Simulation summary

formula	space group	functional	mean atomic volume [Å³ per atom]	experimental value
CsMnScCl6	P312	r²SCAN+U+rVV10	31.6	-
Cu2CdGeTeSe3	Cm	r²SCAN+rVV10	24.1	-
silicon nitride	P-3m1	r²SCAN	9.7	Si3N4 (P63/m): volume = 10.39 Å³/atom (200 K, diffraction)
strontium stannate	Imma	LDA	13.1	SrSnO3 (Pnma): volume = 13.13 Å³/atom (diffraction)